compound & space group & expt. & theory & cell volume per atom [A^3/atom] \\
\hline
Ti2CrCo & P4/mmm & - & DFT-r2SCAN & 13.2 \\
Zn$_{3}$Hg$_{3}$Se$_{5}$Te & C2/m & - & PET-MAD-S 1.6 (machine-learned potential) & 23.0 \\
B2 TlBr & - & volume = 31.52 Å³/atom (diffraction) & MACE-MPA-0 (a learned potential that was trained on PBE), at its own relaxed structure and not DFT's & 34.0 \\
CaHf$_{3}$N$_{4}$ & Pmmm & - & r²SCAN+rVV10 & 12.0 \\
TaV5C6 & C2/m & - & DFT-r2SCAN & 9.3 \\
Ba$_{3}$Mg$_{2}$Au$_{4}$In$_{2}$ & P$\bar{3}$m1 & - & DFT-r2SCAN & 30.1 \\
Pt$_{4}$Cu$_{3}$Sn & I4/mmm & - & DFT-PBEsol & 14.2 \\
Sr2ZnAsP & Cmc21 & - & r²SCAN+rVV10 & 25.9 \\